At the HISS level, the (010) surface of ordered Mg₀.₅Hg₀.₅S [Cm] (7.6 Å film) shows a surface ionization potential of 6.88 eV.
According to PET-OMAD-S (machine-learned potential), the (0001) surface of AlZn₃V₃ [P6₃/m] (6.5 Å film) has a surface energy of 1.81 J/m^2.
According to r²SCAN, GaNiPu [P-62m] has an average Bader volume of Pu of 20.4 Å3, an average Bader volume of Ni of 15.7 Å3 and an average Bader volume of Ga of 16.6 Å3.
At the r²SCAN level, V₄Cu₃Se₈ [Cm] shows a net magnetic moment μ of 0.47 μB/atom.
At the r²SCAN level, the (012) surface of AuEr₂ [Pnma] shows a vacuum work function of 3.24 eV.
According to PBEsol ΔSCF, scaled to measurement, Ba₂Si₅N₈ [Pmn2₁] has an estimated E_abs (Ce³⁺, lowest 4f→5d) of 2.94 eV.
According to r²SCAN+rVV10 with HSE06 band edges, R3c LiTaO3(11-20) on Fd-3m La2Hf2O7(110) has a valence band offset ΔE_v (positive if lower in the substrate) of -0.60 eV and a conduction band offset ΔE_c (positive if lower in the substrate) of -1.26 eV.
At the r²SCAN+rVV10 level, B₁₃As₃ [P1] shows a cell volume per atom of 9.9 Å3/atom.
At the r²SCAN level, Fe4Ni3Pt2 [I4/mmm] shows a shear modulus μ of 77 GPa and an elastic modulus (E) of 206 GPa.
According to PBEsol, trigonal Se [P3121] (+1.5% shear strain between [11-20] and [0001]) (remark: doubtful: the result may owe much to the strain of another method's geometry) has a calculated E_g of 1.17 eV. Measurements on unstrained Se (hexagonal, P3121) find a band gap of 1.74 eV (300 K, direct).
According to PBEsol with spin–orbit coupling, TiTe₄ [P4/mcc] has a TCR at room temperature of 0.35 % per K, an electrical resistivity at 77 K of 12 micro-ohm cm, a resistivity of a 8 nm nanowire along the most favorable of the three axes at room temperature of 140 micro-ohm cm, a 300 K current-weighted mean free path of conduction electrons of 11 nm, a Drude scattering time τ at room temperature of 23 fs and a κ_el at room temperature from the Wiedemann–Franz relation of 12 W/m·K.
According to r²SCAN, YGeSe [P4/nmm] has a calculated E_g of 0.00 eV.